DFT results

## Li2RhAl (F-43m, #216)
DFT-r2SCAN results
E_f: -0.48 eV per atom

## ordered Zn2PBr0.5Cl0.5 (I-4, #82)
MACE-MPA-0 (machine-learned potential) results
E_f: -0.53 eV per atom

## Ba2CuSi3 (Fmmm, #69)
DFT (LDA) results
remark: doubtful: it includes the strain energy of another functional's geometry
E_f: -0.46 eV per atom

## Pr6Ti2O6S7 (P21/m, #11)
DFT-r2SCAN results
E_f: -2.89 eV per atom

## PuP2IO8 (C2/m, #12)
r²SCAN+U results
E_f: -2.33 eV per atom

## MgAgPtZn (F-43m, #216)
SCAN results
E_f: -0.52 eV per atom

## 7M weberite calcium pyrotantalate
revPBE+D3 results
E_f: -3.00 eV per atom

## Hf2Te3 (R-3)
DFT-r2SCAN results
E_f: -0.90 eV per atom

## SrCd2Br6 (C2/m, #12)
r²SCAN+rVV10 results
E_f: -1.40 eV per atom

## V2CrCo (P4/mmm, #123)
DFT-r2SCAN results
E_f: -0.08 eV per atom

## Mo5Ge3 (P63/mcm, #193)
r²SCAN0 results
E_f: -0.01 eV per atom

## Y3Ni3Al (Cmcm, #63)
DFT-r2SCAN results
E_f: -0.47 eV per atom

## AlRhO3 (C2/m, #12)
r²SCAN+U results
E_f: -2.12 eV per atom

## C17H16O4S2 (C2/c, #15)
r²SCAN+rVV10 results
E_f: -0.15 eV per atom

## InSbS (Cm, #8)
r²SCAN+rVV10 results
E_f: -0.42 eV per atom

## Ca3MgPt8 (R3m, #160)
DFT-r2SCAN results
E_f: -0.92 eV per atom

## NaZn2AlS4 (I-42m, #121)
r²SCAN+rVV10 results
E_f: -1.14 eV per atom

## Sr3Nb5O15 (C2/m, #12)
DFT-r2SCAN results
E_f: -3.10 eV per atom

## iridium(III) sulfide (Pbcn, #60)
revPBE+D3 results
E_f: -0.48 eV per atom
observed: formation enthalpy -234 kJ/mol

## Cr2ZrO7 (Pnnm, #58)
r²SCAN+U results
E_f: -2.29 eV per atom

## Na2Zn3(SeO3)4 (C2/c, #15)
DFT-HSE06 results
E_f: -1.23 eV per atom

## MgCd2O3 (Cc, #9)
DFT-PBEsol results
E_f: -1.55 eV per atom

## Heusler Co2TiSn
DFT-r2SCAN results
E_f: -0.37 eV per atom
observed: formation enthalpy -154 kJ/mol (powder, 298 K, high-temperature direct synthesis calorimetry)

## C11H15ClN2O2 (P21/m, #11)
r²SCAN+rVV10 results
E_f: -0.15 eV per atom

## SrSc2In3 (P4/mmm)
DFT-r2SCAN results
E_f: -0.51 eV per atom

## AgPb2Zn2GaW2O12 (Ibca, #73)
r²SCAN+U results
E_f: -1.78 eV per atom

## CaYbPI (R3m, #160)
r²SCAN+rVV10 results
E_f: -1.63 eV per atom

## Rb2AuLiSe2 (C2/m, #12)
DFT-r2SCAN results
E_f: -1.07 eV per atom

## TlYI4 (C2/m, #12)
r²SCAN+rVV10 results
E_f: -1.29 eV per atom

## SnPbGe6Se6Te2 (Pm, #6)
DFT-r2SCAN results
remark: doubtful: it includes the strain energy of another functional's geometry
E_f: -0.18 eV per atom

## cubic Laves phase NdPt2
HSE06+D3 results
E_f: -1.20 eV per atom
observed: formation enthalpy -293.8 kJ/mol, or -1.015 eV/atom (powder, direct synthesis calorimetry)

## AuGaTeSe (P4mm)
SevenNet-l3i5 (machine-learned potential) results
E_f: -0.15 eV per atom